orthorhombic V12FeSi3 in Pmmm, no. 47 was studied in DFT-r2SCAN, where its elastic constant (C44) equals 96.0 GPa, its elastic constant (C55) equals 99.4 GPa and its elastic constant (C66) equals 84.4 GPa.
Within DFT-r2SCAN, orthorhombic Ni5AlP2 in Immm, no. 71 is found to have a field gradient Vzz (Al) of 2.32 ×10²¹ V/m², a field gradient's asymmetry (Al) of 0.02, a quadrupole coupling size (Al) of 8.21 MHz, a highest NQR line (Al) of 2.46 MHz, a field gradient Vzz (P) of -4.72 ×10²¹ V/m² and a field gradient's asymmetry (P) of 0.13.
orthorhombic ordered LaSn0.5Si1.5Sb in Fmmm, no. 69 was studied in PET-OMat-S (machine-learned potential), where its elastic Debye temperature equals 238.3 K.
Within DFT-r2SCAN, hexagonal BaGa12O19 in P63mc, no. 186 is found to have a highest polar longitudinal frequency of 753 cm-1.
Hf4Al4C7 in P-3m1 was studied in DFT-r2SCAN, where its net magnetic moment equals 0.00 μB/atom.
BaPbF4 in P4/mmm was studied in DFT-r2SCAN, where its distance to the next valence band equals 1.39 eV.
monoclinic Ca2Ag2Au in C2/m, no. 12 was studied in DFT-r2SCAN, where its formation energy equals -0.46 eV/atom.
Within DFT-r2SCAN, TaIrGe in F-43m (+2.4% biaxial strain in the (110) plane) is found to have a theoretical band gap of 1.09 eV. As measured, unstrained TaIrGe (cubic half-Heusler (LiAlSi-type), F-43m) has a band gap of 1.64 eV (ceramic, 300 K, UV-vis diffuse reflectance).
Within DFT-HSE06, the (001) triclinic MoSb2O6 surface in P-1, no. 2 (top layer 4 O, then 4 Sb, from the bulk band edges) is found to have a surface electron affinity of 5.24 eV.
Within r2SCAN+rVV10, triclinic Cs3SnPS7 in P-1, no. 2 is found to have an electron mass (at 2° from a) of 1.2 m_e, an electron mass (at 11° from [1−1−1]) of 2.3 m_e and an electron mass (at 25° from [01−1]) of 4.1 m_e.
Within r2SCAN+rVV10 with HSE06 band edges, F on Se's site in TlCuThSe3 in Cmcm (site 8f at 0 0.37 0.57) is found to have a zero phonon line (hole capture at charge -1) of 1.72 eV, a relaxation energy (hole capture at charge -1) of 0.57 eV, a mean phonon energy (hole capture at charge -1) of 15 meV, a lower bound on the Huang Rhys factor (hole capture at charge -1) of 37.1, a classical barrier to nonradiative capture (hole capture at charge -1) of 0.58 eV and an emission peak if radiative (hole capture at charge -1) of 1.15 eV.
tetragonal Ba2OTe in P4/nmm, no. 129 was studied in DFT-r2SCAN, where its density equals 5.37 g/cm³ and its cohesive energy equals 4.78 eV/atom.
monoclinic ordered Ba0.5Sr0.5CO3 in C2/c, no. 15 was studied in DFT-r2SCAN, where its volume equals 14.6 Å³/atom.
hexagonal BaAg2Sn3 in P6/mmm, no. 191 was studied in DFT-PBEsol, where its bulk modulus equals 55 GPa.
Within r2SCAN+rVV10 shifted to the HSE06 gap, S2I2O11 in Pna21 is found to have a refractive index at long wavelengths of 1.89, an electronic permittivity of 3.59, a refractive index at 589 nm of 1.94, a birefringence at long wavelengths of 0.091, a birefringence at 589 nm of 0.106 and a Abbe number of 25.
trigonal Pt2AgCuAl6 in P3m1, no. 156 was studied in DFT-PBEsol, where its formation energy equals -0.53 eV/atom.